First-principles data

1. AgCuGa2O4 in P-6m2: r²SCAN distance to the convex hull 31 meV per atom, E_coh 4.44 eV atom⁻¹, theoretical density 6.81 g/cm³
2. CaMgGe in F-43m, with the lattice vectors of CaMgSi: DD-r2SCANH calculated Eg (direct) 1.785 eV
3. Rb7Hf2Re3O12(BO3)4 in P-1, nonmagnetic calculation: r²SCAN theoretical density 4.45 g/cm³, E_coh 5.78 eV atom⁻¹
4. Rb2TeS2 in Cmc2_1: HISS lowest ω_opt(Γ) (< 0 if imaginary) 41.20 1/cm
5. Zr2RuSi2 in P4/mbm: mBEEF mean atomic volume 16.4 Å³ per atom
6. C13H6F3I2N in P212121: rVV10 me* 4.29 m0
7. Na3AgO2 in Ibam: r²SCAN mean Bader charge on sodium atoms 0.84 e, mean Bader charge on silver atoms 0.26 e, mean Bader charge on oxygen atoms -1.39 e
8. RbSrCdCl5 in C2/c: HSE06 calculated energy band gap 5.51 eV
9. LaGeS in P4/nmm: rev-vdW-DF2 ΔEf -1.51 eV atom⁻¹
10. Mg2InSbN4 in Pmn2_1, hole-type charge carriers: r2SCAN + SOC maximum S²σ/τ at 300 K 14 ×10¹⁰ W/(m K² s), maximum S²σ/τ at 600 K 33 ×10¹⁰ W/(m K² s), maximum S²σ/τ at 900 K 44 ×10¹⁰ W/(m K² s)
11. LiCu2SbO4 in C2/c: r²SCAN net spin moment 0.00 μB/atom
12. C2H6N8O4 in P-1: r2SCAN + SOC VB spin splitting 0.00 meV, VB spin-splitting coefficient α 0.00 eV Å, spin-orbit-induced spin splitting in the conduction band 0.00 meV, coefficient α of the linear-in-k spin splitting in the conduction band 0.00 eV Å
13. Cs4LaAc3S8 in R-3m: r2SCAN+rVV10 principal component of the electric field gradient at the lanthanum site 5.92 ×10²¹ V/m², lanthanum electric field gradient (EFG) asymmetry parameter 0.00, magnitude of the La quadrupole coupling constant 29.5 MHz, highest pure quadrupole resonance frequency of lanthanum 6.32 MHz, principal component of the electric field gradient at the actinium site 16.4 ×10²¹ V/m², actinium electric field gradient (EFG) asymmetry parameter 0.17
14. GaHfMoO6 in P4_2nm: r2SCAN+U shear elastic modulus 107 GPa, Young's modulus E 278 GPa, Poisson's ratio ν 0.30, theoretical density 7.23 g/cm³, inverse volume compressibility 229 GPa, universal elastic anisotropy index 0.97
15. V0.625Sn0.375O2 in Cmmm, statistically disordered mixed crystal: HSE06 (remark: The cell didn't keep the structure that is given, since the atoms of one kind of site moved 0.21 Å together, so its values are those of a distorted form) calculated energy band gap 2.31 eV
16. Co5Rh2 in C2/c: r²SCAN mean Bader atomic volume of cobalt 10.6 Å^3, mean Bader atomic volume of rhodium 14.8 Å^3
17. Zn2GeSiBiSb3 in P1: optB88-vdW (remark: doubtful: it includes the strain energy of another functional's geometry) ΔEf 0.07 eV atom⁻¹
18. Sr2Rh4Sn3 in Cmce: r²SCAN R at λ = 450 nm 49 %, R at λ = 550 nm 53 %, R at λ = 633 nm 57 %, R at λ = 650 nm 57 %
19. InGaN2 in P3m1, -3% uniaxial strain parallel to [0001]: PET-OMAD-S (machine-learned potential) mean atomic volume 13.3 Å³ per atom
20. TbMnO3 in Pnma: HSE06 (remark: 4f levels left out) calculated energy band gap 1.89 eV; vs experiment: smallest direct gap 1.7 eV (single crystal, 295 K, ellipsometry)
21. LiCu2BiS4 in I-42m: r²SCAN theoretical density 4.680 g/cm³, mean nearest-neighbour (NN) spacing 2.337 angstrom, lattice constant a 5.504 angstrom, c 11.04 angstrom, avg. distance from Cu to its 4 NNs 2.282 angstrom, avg. distance from Li to its 4 NNs 2.420 angstrom
22. FeRhSbO6 in P-31c: r2SCAN+U magnetisation μ0M 0.12 T, DOS spin polarization at EF -99 %
23. Cs3Cr2Br9 in P6_3/mmc: r2SCAN+U+rVV10 distance to the convex hull 0.0 meV per atom, theoretical density 4.49 g/cm³
24. HfVTa4Nb4 in P-1: PBEsol N(E) within ~0.4 eV of EF 1.400 states/eV per atom, shear modulus (VRH average) 48.58 GPa, Young's modulus E in the Hill approximation 133.8 GPa, ω_max(Γ) of the simulation cell 188.4 1/cm, VTa2Nb2–HfTa2Nb2 mixing energy (C2/m endmembers as reference) 1.273 meV per atom, ν (Hill average) 0.378